Calculated properties

## CdGe2P2 (P1)
r2SCAN meta-GGA results
magnetization M: 0.00 μB/atom

## NaBi(IO3)4 (P21212)
r²SCAN+rVV10 results
signed distance to the hull of all other phases (positive above): -4 meV/atom

## rhombohedral perovskite LaMnO3
DFT (PBE) results
theoretical density: 6.59 g/cc
signed distance to the hull of all other phases (positive above): 5 meV/atom
cohesive energy per atom: 6.11 eV atom⁻¹
electronic density of states at the Fermi level N(EF): 0.12 per eV per atom
experimental value: density = 6.785 g/cm³ (trigonal R-3c, polycrystal, XRD Rietveld); LaMnO3 (perovskite, Pnma): cohesive energy = 6.084 eV per atom

## CuTe2 (Pnnm, orthorhombic)
a learned potential, harmonic, on a structure that the potential relaxed and DFT didn't results
lowest zone-center optical phonon frequency (MLIP, imaginary shown as negative): 43 cm^-1
maximum phonon frequency at Γ from a machine-learned interatomic potential (no NAC): 182 cm^-1
lowest cell-doubling zone-boundary phonon frequency (MLIP, imaginary modes shown as negative): 27 cm^-1
most negative phonon frequency (MLIP, 0 if no imaginary modes): 0 cm^-1
upper limit of the phonon spectrum predicted by an ML potential: 182 cm^-1
MLIP-predicted mean phonon wavenumber: 101 cm^-1

## ScInN2 (P4/mmm, tetragonal)
DFT (PBE) results
formation energy from the elements: -0.72 eV atom⁻¹

## La2(CN2)NCl (Cmmm, orthorhombic)
Boltzmann equation in r²SCAN results
direction-averaged lattice contribution to the thermal conductivity at 300 K from Boltzmann transport theory at the r2SCAN level: 3.72 W m-1 K-1
max-to-min anisotropy ratio of the phonon thermal conductivity at 300 K from r²SCAN BTE calculations: 2.50
lattice thermal conductivity along the least conductive direction at 300 K (BTE, r2SCAN): 2.42 W m-1 K-1

## InBiPBr, free-standing 2D crystal, in-plane εxx = εyy = +4%
MACE-MPA-0 (machine-learned potential) results
strain energy: 12.14 meV/atom
mean normal membrane stress (tension positive): 1.262 N/m

## ZrTiNb2N4 (I-4m2, tetragonal)
DFT (PBEsol) results
bulk modulus B: 307 GPa

## C11b TaNi2
DFT (PBE) results
mean atomic volume: 13.3 Å^3/atom
experimental value: volume = 13.11 Å³/atom (diffraction)

## Li2Cu2HfS4 (R-3m)
r2SCAN meta-GGA results
formation energy from the elements: -1.13 eV atom⁻¹

## Na2CuAs (Cmcm, orthorhombic)
DD-r²SCANH with spin-orbit coupling results
offset of the lowest direct gap above the band gap computed with DD-r²SCANH: 0.13 eV

## Ta2Pt2GaAl (P-4m2)
HSE06 hybrid DFT results
mean atomic volume: 18.2 Å^3/atom